Calculated properties

KNaMoF₆ in P3̄1c | HSE06 | theoretical direct band gap: 2.28 eV
CsIO₃ in R3m | r2SCAN, corrected for spin-orbit coupling | theoretical direct band gap: 3.31 eV [observed: band gap 4.2 eV (powder)]
SrMg₂NiF₈ in Cmmm | HSE06 | theoretical direct band gap: 6.50 eV
NaAgMoO₄ in Pnma | HSE06 | theoretical direct band gap: 3.99 eV | theoretical SOC-corrected band gap: 3.89 eV